First-principles data

r²SCAN+U gives Ca4MnO5 (No. 87) an incompressibility of 123 GPa. r²SCAN+U predicts that V3O5F (No. 31) has an incompressibility of 188 GPa. EAM (force field) gives Pt3AgNi4 (No. 10) an incompressibility of 193 GPa. r²SCAN+rVV10 predicts that CsSn2Br5 (I4/mcm) has an incompressibility of 14 GPa. r²SCAN predicts that EuNi2P2 (No. 139) has an incompressibility of 115 GPa. Experimentally, EuNi2P2 (I4/mmm) has a bulk modulus of 147.9 GPa (high-pressure powder XRD). r²SCAN predicts that SrLa2Pd9 (No. 166) has an incompressibility of 117 GPa. r²SCAN predicts that AgAu2Sn4 (C2/m) has an incompressibility of 62 GPa. r²SCAN gives AlSbO4 (No. 13) an incompressibility of 223 GPa.